Calculated properties

At the DFT (r2SCAN) level, YScAl$_4$ (F$\bar{4}$3m, cubic) shows a lowest optical phonon at the zone centre (negative if imaginary) of 186.1 cm⁻¹.
According to RPBE, a (1 2 1)-oriented surface of Hf$_3$Ni$_4$Ge$_4$ (Immm, orthorhombic) has an adsorption energy of N by RPBE of -0.58 eV.
At the r²SCAN+rVV10 level, a self-trapped hole polaron in C$_2$H$_{10}$As$_2$N$_2$O$_4$ (C2/c, monoclinic) shows a trapping energy of 0.42 eV, a level above valence band of 1.41 eV, a distortion energy of 0.99 eV and a hopping barrier of 0.12 eV.
At the DFT (r2SCAN) level, Sr3Pt2Ga3 (Cmcm) shows a unscreened plasma energy of free electrons of 3.02 eV, a least unscreened plasma energy over polarisations of 1.71 eV, a lowest plasmon of 11.90 eV, a plasmonic quality −ε1/ε2 at 633 nm of 0.33, a sunlight absorbed by an opaque piece of 41 % and a daylight through a 10 nm film of 38 %.
At the DFT (r2SCAN) level, W$_2$CrAl (Immm, orthorhombic) shows a net magnetic moment of 0.00 μB per atom.
According to hybrid DFT (HSE06), Al on Hf's site next to interstitial Li in monoclinic HfO2 (P21/c) (remark: the host may rearrange around Al_Hf(+1)) has a binding energy (positive if they attract) (Fermi level at the host's own trapped hole's level) of 0.58 eV.
According to DFT (r2SCAN), MgHfNiRh (F$\bar{4}$3m, cubic) has a shear modulus of 31.1 GPa, a Young's modulus of 87.4 GPa, a Poisson ratio of 0.40, a density of 9.84 g/cm³, a hydrostatic bulk modulus of 152 GPa and a universal anisotropy index of 9.2.
At the r²SCAN with HSE06 band edges level, a nitrogen-site vacancy in Ba$_4$B$_2$ON$_4$ (Cmce, orthorhombic) (under the most favorable growth conditions for the defect) (remark: further charges may be stable) shows a formation energy with Fermi level in mid gap of 0.32 eV.
At the HSE06 + SOC level, the In$_{0.75}$Ga$_{0.25}$As/AlAs$_{0.125}$Sb$_{0.875}$ interface, (110) orientation, at the in-plane lattice constant of InAs shows an electron barrier from the first layer into the second of 1.42 eV, a hole barrier from the first layer into the second of -0.103 eV, a calculated first layer's gap of 0.174 eV and a calculated second layer's gap of 1.49 eV.
According to DFT (r2SCAN), Mg3In4Ga2 (C2/c) has a resistivity times mean free path along worst axis of 18.0 ×10⁻¹⁶ Ω m².
According to DFT (r2SCAN), Ti$_3$Ta$_2$Nb$_2$ (C2/m, monoclinic) has an elastic constant (C11) of 187 GPa, an elastic constant (C12) of 134 GPa, an elastic constant (C13) of 120 GPa, an elastic constant (C22) of 190 GPa, an elastic constant (C23) of 124 GPa and an elastic constant (C33) of 204 GPa.
According to DFT (r2SCAN), Nb3Si(PO4)6 (R3) has a hole mass (in the ab plane) of 27 m_e and a hole mass (along c) of 6.4 m_e.
According to hybrid DFT (HSE06), MgZn2O3 (Imm2) has a calculated least direct gap of 3.23 eV. In the lab, MgZn2O3 (alloy, P63mc) shows a band gap of 3.99 eV (film, optical transmission).
According to r²SCAN with HSE06 band edges, Se vacancy in TbErAg2Se4 (Cmm2) (site 4e at 0 0.3 0.28, in the growth that favours it most) (remark: further charges may be stable) has a formation energy with Fermi level at valence band top (charge +2) of 1.44 eV, a formation energy with Fermi level at valence band top (charge +1) of 2.49 eV and a formation energy with Fermi level at valence band top (charge 0) of 2.68 eV.
According to DFT (r2SCAN), NbTaSi2C4 (P3m1) has a lowest optical phonon at the zone centre (negative if imaginary) of 82.35 cm⁻¹.
According to DFT (PBEsol), ordered MgS$_{0.2}$Se$_{0.8}$ (I4/mmm, tetragonal) ((001) plane strained biaxially by +0.75%) has a volume of 19.9 Å³ per atom.
At the r²SCAN+rVV10 level, Y4CuTe3 (Cmmm) shows a formation energy of -1.22 eV per atom.
At the r²SCAN+rVV10 level, Sb$_5$Se$_8$ (F$\bar{4}$3m, cubic) shows a unscreened plasma energy of free electrons of 1.12 eV, a lowest plasmon of 15.82 eV, an interband onset of 0.56 eV, a sunlight absorbed by an opaque piece of 61 %, a daylight through a 10 nm film of 36 % and a mean interband ε2 from 800 to 2500 nm of 6.2.
At the DFT (r2SCAN) level, ScMgNi (I4mm) shows an interband ε2 (0.5 eV) of 46, an interband ε2 (0.75 eV) of 31, an interband ε2 (1 eV) of 34, an interband ε2 (1.25 eV) of 20, an interband ε2 (1.5 eV) of 10 and an interband ε2 (2 eV) of 11.
At the DFT (r2SCAN) level, Mg$_2$Ag$_5$Zn$_2$ (P$\bar{6}$m2, hexagonal) shows an interband ε2 (0.5 eV) of 43, an interband ε2 (0.75 eV) of 31, an interband ε2 (1 eV) of 9.5, an interband ε2 (1.25 eV) of 9.1, an interband ε2 (1.5 eV) of 19 and an interband ε2 (2 eV) of 12.
At the r²SCAN+rVV10 level, NiSbSe4 (C2/m) (at 2 GPa) shows a lattice constant a of 11.32 Å, a lattice constant b of 3.657 Å, a lattice constant c of 6.309 Å, a density of 6.420 g/cm³, a mean distance to the nearest neighbour of 2.465 Å and a shortest distance from Se to its first shell of neighbours of 2.413 Å.
According to DFT (r2SCAN), Sc$_3$Zr$_4$Tc$_{16}$Zn (P3m1, trigonal) (spin-orbit: if heavy) has a logarithmic mean energy of the phonons that couple in r2SCAN, with any correction for spin-orbit coupling of 15.0 meV, a London penetration depth without defects in r2SCAN, with any correction for spin-orbit coupling of 95 nm, a coherence length without defects in r2SCAN, with any correction for spin-orbit coupling of 7 nm, a spread of the superconducting gap over the Fermi surface in r2SCAN, with any correction for spin-orbit coupling of 25 % and a product of λ and the phonons' mean square energy in r2SCAN, with any correction for spin-orbit coupling of 419 meV².
According to HSE06 + SOC, hole carriers in RhSi$_3$P$_3$ (P2$_1$, monoclinic) has a highest power factor over relaxation time (300 K) of 13 ×10¹⁰ W/(m K² s), a highest power factor over relaxation time (600 K) of 28 ×10¹⁰ W/(m K² s) and a highest power factor over relaxation time (900 K) of 39 ×10¹⁰ W/(m K² s).
At the DFT (r2SCAN) level, Zn$_2$InGaO$_5$ (Cm, monoclinic) shows a mean electron effective mass of 0.24 electron masses. In the lab, Zn2InGaO5 (P63/mmc) shows an electron mass of 0.2 m_e (Seebeck coefficient against carrier density).